Simulation summary

Sr2Pd3AuAs4 (space group P-4m2); r2SCAN meta-GGA; E_above_hull 45 meV per atom; cohesion energy 3.85 eV/atom; density of states at the Fermi energy 0.33 per eV per atom; unrenormalized Sommerfeld coefficient γ0 7.8 mJ/(mol K²); ρ 8.06 g/cc; formation energy with SOC -0.774 eV/atom
AgNiPtO4 (space group Imma); r²SCAN+U; E_above_hull 24 meV per atom; density of states at the Fermi energy 0.24 per eV per atom; unrenormalized Sommerfeld coefficient γ0 3.99 mJ/(mol K²); ρ 8.48 g/cc; formation energy with SOC -0.753 eV/atom
B2 NiAl (space group Pm-3m), +3% shear strain between [110] and [001]; PBEsol+DMFT; electronic specific heat coefficient 2.004 mJ/(mol K²)
Nb4CTe5 (space group C2/m); r2SCAN meta-GGA; E_above_hull 37 meV per atom; cohesion energy 5.01 eV/atom; density of states at the Fermi energy 0.30 per eV per atom; unrenormalized Sommerfeld coefficient γ0 7.0 mJ/(mol K²); ρ 7.34 g/cc; formation energy with SOC -0.542 eV/atom
Sc2Ge2O7 (space group Fd-3m); a learned potential, harmonic, on a structure that the potential relaxed and DFT didn't; ω_upper/ω_lower of the lowest phonon gap (MLIP, 1 if none) 1.12; ZPE (MLIP) 78.7 meV per atom; vibrational entropy at 298 K from a machine-learning potential 169 J/(mol K)
Y3Co7Ru2 (space group R-3m); PBEsol+DMFT; electronic specific heat coefficient 106.93 mJ/(mol K²)
FeB2 (iron diboride) (space group R-3m), double counting: fixed, bands: pbesol, kelvin: 600; PBEsol+DMFT at 600 K with a fixed double counting; relative DMFT spectral weight of the magnetic ions at the poorer gap edge (taken as 0 for no gap or a gap set by a wide band) 0.00 %; electronic heat capacity coefficient by DMFT 18 mJ/(mol K²)
Ca3Mg7Au4 (space group C2/m); r2SCAN meta-GGA; E_above_hull 23 meV per atom; cohesion energy 2.82 eV/atom; density of states at the Fermi energy 0.45 per eV per atom; unrenormalized Sommerfeld coefficient γ0 14.8 mJ/(mol K²); ρ 5.60 g/cc; formation energy with SOC -0.559 eV/atom
AgCu2SbO4 (space group Pm); PET-OMat, harmonic, on a structure that the potential relaxed and DFT didn't; ω_upper/ω_lower of the lowest phonon gap (MLIP, 1 if none) 1.03; ZPE (MLIP) 55.2 meV per atom; vibrational entropy at 298 K from a machine-learning potential 205.6 J/(mol K)
YBi2Cu2O4Se2 (space group I4/mmm); r2SCAN meta-GGA; E_above_hull 0.0 meV per atom; cohesion energy 4.53 eV/atom; density of states at the Fermi energy 0.21 per eV per atom; unrenormalized Sommerfeld coefficient γ0 5.4 mJ/(mol K²); ρ 7.65 g/cc; formation energy with SOC -1.461 eV/atom; vs measured: Sommerfeld coefficient 3.6 mJ/(mol K²) (in a sample slightly short of selenium, at a low temperature, from the heat capacity, on a polycrystal)
La3RhPt2Sn3 (space group P-62m); r2SCAN meta-GGA; E_above_hull 0.0 meV per atom; cohesion energy 5.39 eV/atom; density of states at the Fermi energy 0.29 per eV per atom; unrenormalized Sommerfeld coefficient γ0 6.21 mJ/(mol K²); ρ 9.89 g/cc; formation energy with SOC -1.116 eV/atom
Sr6MgCu2 (space group Immm); r2SCAN meta-GGA; E_above_hull 59 meV per atom; cohesion energy 2.25 eV/atom; density of states at the Fermi energy 0.91 per eV per atom; unrenormalized Sommerfeld coefficient γ0 19.35 mJ/(mol K²); ρ 3.26 g/cc
ScGa3N4 (space group Cm); r2SCAN meta-GGA; S_vib(50 K) 5.6 J/(mol K); S_vib(100 K) 28.0 J/(mol K); S_vib(200 K) 82.4 J/(mol K); S_vib(298 K) 132.8 J/(mol K); S_vib(600 K) 248.8 J/(mol K); S_vib(1000 K) 344.8 J/(mol K)
Ni5Al (space group C2/m); r2SCAN meta-GGA; E_above_hull 36 meV per atom; cohesion energy 4.72 eV/atom; density of states at the Fermi energy 0.84 per eV per atom; unrenormalized Sommerfeld coefficient γ0 11.88 mJ/(mol K²); ρ 8.19 g/cc
Cs3V2Br9 (space group P63/mmc); r²SCAN+U+rVV10; constant-volume heat capacity at 50 K 193 J/(mol K); constant-volume heat capacity at 100 K 280 J/(mol K); constant-volume heat capacity at 200 K 326 J/(mol K); constant-volume heat capacity at 298 K 339 J/(mol K); constant-volume heat capacity at 600 K 346 J/(mol K); constant-volume heat capacity at 1000 K 349 J/(mol K)
CdBeTe2 (space group I-42d); r²SCAN+rVV10; constant-volume heat capacity at 50 K 38.8 J/(mol K); constant-volume heat capacity at 100 K 63.2 J/(mol K); constant-volume heat capacity at 200 K 82.8 J/(mol K); constant-volume heat capacity at 298 K 90.8 J/(mol K); constant-volume heat capacity at 600 K 97.2 J/(mol K); constant-volume heat capacity at 1000 K 98.8 J/(mol K)